Computed values

BeCdS2 [Pmc21, orthorhombic]
functional: r2SCAN
lattice vibrational entropy at 50 K: 11.6 J/(mol K)
lattice vibrational entropy at 100 K: 32.0 J/(mol K)
lattice vibrational entropy at 200 K: 71.2 J/(mol K)
lattice vibrational entropy at 298 K: 102.4 J/(mol K)
lattice vibrational entropy at 600 K: 166.0 J/(mol K)
lattice vibrational entropy at 1000 K: 215.6 J/(mol K)

calcium pyrovanadate (Ca2V2O7) [C2/m, monoclinic]
functional: r2SCAN
lattice vibrational entropy at 50 K: 16 J/(mol K)
lattice vibrational entropy at 100 K: 58 J/(mol K)
lattice vibrational entropy at 200 K: 148 J/(mol K)
lattice vibrational entropy at 298 K: 223 J/(mol K)
lattice vibrational entropy at 600 K: 384 J/(mol K)
lattice vibrational entropy at 1000 K: 515 J/(mol K)
measured: Ca2V2O7 (P-1): standard entropy 220.5 J/(mol K) (298 K)

Ba2FeO5Y [P21/c, monoclinic]
functional: r²SCAN+U
lattice vibrational entropy at 50 K: 25.2 J/(mol K)
lattice vibrational entropy at 100 K: 76.5 J/(mol K)
lattice vibrational entropy at 200 K: 170.1 J/(mol K)
lattice vibrational entropy at 298 K: 241.2 J/(mol K)
lattice vibrational entropy at 600 K: 383.4 J/(mol K)
lattice vibrational entropy at 1000 K: 494.1 J/(mol K)

Al(OH)2Br·2H2O [C2/c, monoclinic]
functional: r²SCAN+rVV10
lattice vibrational entropy at 50 K: 19 J/(mol K)
lattice vibrational entropy at 100 K: 52 J/(mol K)
lattice vibrational entropy at 200 K: 115 J/(mol K)
lattice vibrational entropy at 298 K: 172 J/(mol K)
lattice vibrational entropy at 600 K: 306 J/(mol K)
lattice vibrational entropy at 1000 K: 422 J/(mol K)

Cu3F6Ni [P-1, triclinic]
functional: r²SCAN+U
lattice vibrational entropy at 50 K: 39 J/(mol K)
lattice vibrational entropy at 100 K: 101 J/(mol K)
lattice vibrational entropy at 200 K: 210 J/(mol K)
lattice vibrational entropy at 298 K: 292 J/(mol K)
lattice vibrational entropy at 600 K: 453 J/(mol K)
lattice vibrational entropy at 1000 K: 578 J/(mol K)

B2BiHO5 [P31, trigonal]
functional: r2SCAN
lattice vibrational entropy at 50 K: 13.5 J/(mol K)
lattice vibrational entropy at 100 K: 36.9 J/(mol K)
lattice vibrational entropy at 200 K: 82.8 J/(mol K)
lattice vibrational entropy at 298 K: 125.1 J/(mol K)
lattice vibrational entropy at 600 K: 232.2 J/(mol K)
lattice vibrational entropy at 1000 K: 330.3 J/(mol K)

Ba3InRuIrO9 [P63mc]
functional: r2SCAN
lattice vibrational entropy at 50 K: 36 J/(mol K)
lattice vibrational entropy at 100 K: 120 J/(mol K)
lattice vibrational entropy at 200 K: 268 J/(mol K)
lattice vibrational entropy at 298 K: 384 J/(mol K)
lattice vibrational entropy at 600 K: 618 J/(mol K)
lattice vibrational entropy at 1000 K: 802 J/(mol K)

trititanium pentoxide (Ti3O5) [C2/m, monoclinic]
functional: r²SCAN+U
lattice vibrational entropy at 50 K: 4.0 J/(mol K)
lattice vibrational entropy at 100 K: 21.6 J/(mol K)
lattice vibrational entropy at 200 K: 77.6 J/(mol K)
lattice vibrational entropy at 298 K: 130.4 J/(mol K)
lattice vibrational entropy at 600 K: 249.6 J/(mol K)
lattice vibrational entropy at 1000 K: 346.4 J/(mol K)
measured: standard entropy 30.92 cal/(mol K) (298 K, low-temperature calorimetry)

copper(II) sulfate (CuSO4) [P21/m, monoclinic]
functional: r²SCAN+rVV10
lattice vibrational entropy at 50 K: 12.6 J/(mol K)
lattice vibrational entropy at 100 K: 36.0 J/(mol K)
lattice vibrational entropy at 200 K: 78.6 J/(mol K)
lattice vibrational entropy at 298 K: 114.0 J/(mol K)
lattice vibrational entropy at 600 K: 195.0 J/(mol K)
lattice vibrational entropy at 1000 K: 264.0 J/(mol K)
measured: CuSO4 (Pnma): standard entropy 109 J/(mol K) (298.15 K, evaluated compilation)

Li6O7Zr2 [C2/c, monoclinic]
functional: r2SCAN
lattice vibrational entropy at 50 K: 9 J/(mol K)
lattice vibrational entropy at 100 K: 45 J/(mol K)
lattice vibrational entropy at 200 K: 152 J/(mol K)
lattice vibrational entropy at 298 K: 252 J/(mol K)
lattice vibrational entropy at 600 K: 477 J/(mol K)
lattice vibrational entropy at 1000 K: 658 J/(mol K)

Ga2MoO6Sc [C2/c, monoclinic]
functional: r²SCAN+U
lattice vibrational entropy at 50 K: 8 J/(mol K)
lattice vibrational entropy at 100 K: 36 J/(mol K)
lattice vibrational entropy at 200 K: 109 J/(mol K)
lattice vibrational entropy at 298 K: 174 J/(mol K)
lattice vibrational entropy at 600 K: 322 J/(mol K)
lattice vibrational entropy at 1000 K: 443 J/(mol K)

Al5Bi3S12 [Ia-3d, cubic]
functional: r2SCAN
lattice vibrational entropy at 50 K: 76 J/(mol K)
lattice vibrational entropy at 100 K: 194 J/(mol K)
lattice vibrational entropy at 200 K: 416 J/(mol K)
lattice vibrational entropy at 298 K: 584 J/(mol K)
lattice vibrational entropy at 600 K: 910 J/(mol K)
lattice vibrational entropy at 1000 K: 1160 J/(mol K)

Rb2MnSe2 [Ibam]
functional: r²SCAN+rVV10
lattice vibrational entropy at 50 K: 43.0 J/(mol K)
lattice vibrational entropy at 100 K: 101.0 J/(mol K)
lattice vibrational entropy at 200 K: 177.0 J/(mol K)
lattice vibrational entropy at 298 K: 224.5 J/(mol K)
lattice vibrational entropy at 600 K: 310.5 J/(mol K)
lattice vibrational entropy at 1000 K: 374.0 J/(mol K)

AgBiS3Sn [P21/m, monoclinic]
functional: r²SCAN+rVV10
lattice vibrational entropy at 50 K: 51.6 J/(mol K)
lattice vibrational entropy at 100 K: 112.2 J/(mol K)
lattice vibrational entropy at 200 K: 198.6 J/(mol K)
lattice vibrational entropy at 298 K: 254.4 J/(mol K)
lattice vibrational entropy at 600 K: 356.4 J/(mol K)
lattice vibrational entropy at 1000 K: 432.6 J/(mol K)

Sn3Sr5 [I4/mcm, tetragonal]
functional: r2SCAN
lattice vibrational entropy at 50 K: 71.2 J/(mol K)
lattice vibrational entropy at 100 K: 174.4 J/(mol K)
lattice vibrational entropy at 200 K: 301.6 J/(mol K)
lattice vibrational entropy at 298 K: 379.2 J/(mol K)
lattice vibrational entropy at 600 K: 517.6 J/(mol K)
lattice vibrational entropy at 1000 K: 619.2 J/(mol K)

barium polonide (BaPo) [Fm-3m, cubic]
functional: r²SCAN+rVV10
lattice vibrational entropy at 50 K: 26.4 J/(mol K)
lattice vibrational entropy at 100 K: 55.0 J/(mol K)
lattice vibrational entropy at 200 K: 88.0 J/(mol K)
lattice vibrational entropy at 298 K: 107.6 J/(mol K)
lattice vibrational entropy at 600 K: 142.2 J/(mol K)
lattice vibrational entropy at 1000 K: 167.6 J/(mol K)

Ag2MnSnTe4 [I-42m, tetragonal]
functional: r²SCAN+rVV10
lattice vibrational entropy at 50 K: 85.6 J/(mol K)
lattice vibrational entropy at 100 K: 177.6 J/(mol K)
lattice vibrational entropy at 200 K: 299.2 J/(mol K)
lattice vibrational entropy at 298 K: 376.0 J/(mol K)
lattice vibrational entropy at 600 K: 513.6 J/(mol K)
lattice vibrational entropy at 1000 K: 615.2 J/(mol K)

magnesium aluminate (MgAl2O4) [Cmcm, orthorhombic]
functional: r2SCAN
lattice vibrational entropy at 50 K: 1.4 J/(mol K)
lattice vibrational entropy at 100 K: 9.8 J/(mol K)
lattice vibrational entropy at 200 K: 44.1 J/(mol K)
lattice vibrational entropy at 298 K: 84.0 J/(mol K)
lattice vibrational entropy at 600 K: 181.3 J/(mol K)
lattice vibrational entropy at 1000 K: 264.6 J/(mol K)
measured: MgAl2O4 (spinel, Fd-3m): standard entropy 80.63 J/(mol K) (298 K, calorimetry)

Al4S7Sr [Pmn21, orthorhombic]
functional: r2SCAN
lattice vibrational entropy at 50 K: 35 J/(mol K)
lattice vibrational entropy at 100 K: 102 J/(mol K)
lattice vibrational entropy at 200 K: 223 J/(mol K)
lattice vibrational entropy at 298 K: 318 J/(mol K)
lattice vibrational entropy at 600 K: 509 J/(mol K)
lattice vibrational entropy at 1000 K: 658 J/(mol K)

Ba3Cu2Er2O10Pt [C2/m, monoclinic]
functional: r2SCAN
lattice vibrational entropy at 50 K: 40 J/(mol K)
lattice vibrational entropy at 100 K: 131 J/(mol K)
lattice vibrational entropy at 200 K: 306 J/(mol K)
lattice vibrational entropy at 298 K: 443 J/(mol K)
lattice vibrational entropy at 600 K: 725 J/(mol K)
lattice vibrational entropy at 1000 K: 949 J/(mol K)

orthorhombic lithium titanyl phosphate (LiTiO(PO4))
functional: r2SCAN
lattice vibrational entropy at 50 K: 4.0 J/(mol K)
lattice vibrational entropy at 100 K: 22.4 J/(mol K)
lattice vibrational entropy at 200 K: 73.6 J/(mol K)
lattice vibrational entropy at 298 K: 120.0 J/(mol K)
lattice vibrational entropy at 600 K: 228.8 J/(mol K)
lattice vibrational entropy at 1000 K: 322.4 J/(mol K)

Ba3BiLaS6 [R-3c, rhombohedral]
functional: r²SCAN+rVV10
lattice vibrational entropy at 50 K: 58 J/(mol K)
lattice vibrational entropy at 100 K: 162 J/(mol K)
lattice vibrational entropy at 200 K: 317 J/(mol K)
lattice vibrational entropy at 298 K: 419 J/(mol K)
lattice vibrational entropy at 600 K: 606 J/(mol K)
lattice vibrational entropy at 1000 K: 745 J/(mol K)

Al4O7V [Cmcm, orthorhombic]
functional: r²SCAN+U
lattice vibrational entropy at 50 K: 6 J/(mol K)
lattice vibrational entropy at 100 K: 32 J/(mol K)
lattice vibrational entropy at 200 K: 102 J/(mol K)
lattice vibrational entropy at 298 K: 169 J/(mol K)
lattice vibrational entropy at 600 K: 334 J/(mol K)
lattice vibrational entropy at 1000 K: 474 J/(mol K)

B2O16PdS4 [P-1, triclinic]
functional: r²SCAN+rVV10
lattice vibrational entropy at 50 K: 37 J/(mol K)
lattice vibrational entropy at 100 K: 99 J/(mol K)
lattice vibrational entropy at 200 K: 223 J/(mol K)
lattice vibrational entropy at 298 K: 338 J/(mol K)
lattice vibrational entropy at 600 K: 621 J/(mol K)
lattice vibrational entropy at 1000 K: 879 J/(mol K)

Al2GaTe3 [C2/m, monoclinic]
functional: r²SCAN+rVV10
lattice vibrational entropy at 50 K: 37.8 J/(mol K)
lattice vibrational entropy at 100 K: 90.0 J/(mol K)
lattice vibrational entropy at 200 K: 169.2 J/(mol K)
lattice vibrational entropy at 298 K: 222.6 J/(mol K)
lattice vibrational entropy at 600 K: 323.4 J/(mol K)
lattice vibrational entropy at 1000 K: 398.4 J/(mol K)

MnFeTi2O6 [P1]
functional: r²SCAN+U
lattice vibrational entropy at 50 K: 7 J/(mol K)
lattice vibrational entropy at 100 K: 35 J/(mol K)
lattice vibrational entropy at 200 K: 110 J/(mol K)
lattice vibrational entropy at 298 K: 179 J/(mol K)
lattice vibrational entropy at 600 K: 329 J/(mol K)
lattice vibrational entropy at 1000 K: 450 J/(mol K)

BaSbAsO6 [P312]
functional: r2SCAN
lattice vibrational entropy at 50 K: 16.2 J/(mol K)
lattice vibrational entropy at 100 K: 48.6 J/(mol K)
lattice vibrational entropy at 200 K: 114.3 J/(mol K)
lattice vibrational entropy at 298 K: 171.9 J/(mol K)
lattice vibrational entropy at 600 K: 303.3 J/(mol K)
lattice vibrational entropy at 1000 K: 411.3 J/(mol K)

MgB12C2 [Imma]
functional: r2SCAN
lattice vibrational entropy at 50 K: 2 J/(mol K)
lattice vibrational entropy at 100 K: 8 J/(mol K)
lattice vibrational entropy at 200 K: 40 J/(mol K)
lattice vibrational entropy at 298 K: 88 J/(mol K)
lattice vibrational entropy at 600 K: 250 J/(mol K)
lattice vibrational entropy at 1000 K: 412 J/(mol K)

BaCaFe4O8 [P-31m]
functional: r²SCAN+U
lattice vibrational entropy at 50 K: 27 J/(mol K)
lattice vibrational entropy at 100 K: 88 J/(mol K)
lattice vibrational entropy at 200 K: 211 J/(mol K)
lattice vibrational entropy at 298 K: 312 J/(mol K)
lattice vibrational entropy at 600 K: 524 J/(mol K)
lattice vibrational entropy at 1000 K: 694 J/(mol K)

CuRuF6 [P-1]
functional: r2SCAN
lattice vibrational entropy at 50 K: 14.4 J/(mol K)
lattice vibrational entropy at 100 K: 51.2 J/(mol K)
lattice vibrational entropy at 200 K: 126.4 J/(mol K)
lattice vibrational entropy at 298 K: 187.2 J/(mol K)
lattice vibrational entropy at 600 K: 312.0 J/(mol K)
lattice vibrational entropy at 1000 K: 410.4 J/(mol K)

AgBaScSe3 [Cmcm, orthorhombic]
functional: r²SCAN+rVV10
lattice vibrational entropy at 50 K: 37.8 J/(mol K)
lattice vibrational entropy at 100 K: 100.8 J/(mol K)
lattice vibrational entropy at 200 K: 189.6 J/(mol K)
lattice vibrational entropy at 298 K: 246.0 J/(mol K)
lattice vibrational entropy at 600 K: 348.6 J/(mol K)
lattice vibrational entropy at 1000 K: 424.8 J/(mol K)

Ca2MgSn3Te6 [C2/m]
functional: r²SCAN+rVV10
lattice vibrational entropy at 50 K: 106 J/(mol K)
lattice vibrational entropy at 100 K: 252 J/(mol K)
lattice vibrational entropy at 200 K: 439 J/(mol K)
lattice vibrational entropy at 298 K: 554 J/(mol K)
lattice vibrational entropy at 600 K: 761 J/(mol K)
lattice vibrational entropy at 1000 K: 913 J/(mol K)